Calculated properties

PBEsol predicts that alpha-ZrCr2 has a spin moment of Cr of 0.00 μB. BEEF-vdW predicts that orthorhombic CrOCl (Pmmn, no. 59) has a spin moment of Cr of 2.48 μB. rev-vdW-DF2 predicts that spinel ZnCr2Se4 has a spin moment of Cr of 2.81 μB. When it is measured, the ordered moment is 3.04 μB (for Cr, at 1.5 K, by neutron diffraction, on a powder).